{"formula": "chalcopyrite CdSiP2", "xc": "G0W0@r²SCAN", "fast impact-ionisation onset E_onset (electrons, G0W0) [eV]": 5.25, "calculated G0W0 quasiparticle gap used in the ionisation rate calculation [eV]": 2.13, "G0W0 onset of fast hole-initiated impact ionisation [eV]": 4.6, "G0W0 quasiparticle lifetime of electrons 15 eV above the conduction band minimum [fs]": 0.50, "observed": "band gap = 2.2 eV"}